[r2SCAN+rVV10] spinel nickel chromite [Fd3̄m]: μ_spin(Ni) = 1.57 μ_B, μ_spin(Cr) = 2.36 μ_B [measured: NiCr2O4 (Fddd): ordered moment 1.83 μB (for Ni, 2 K, neutron powder diffraction), ordered moment 1.49 μB (for Cr, 2 K, neutron powder diffraction)]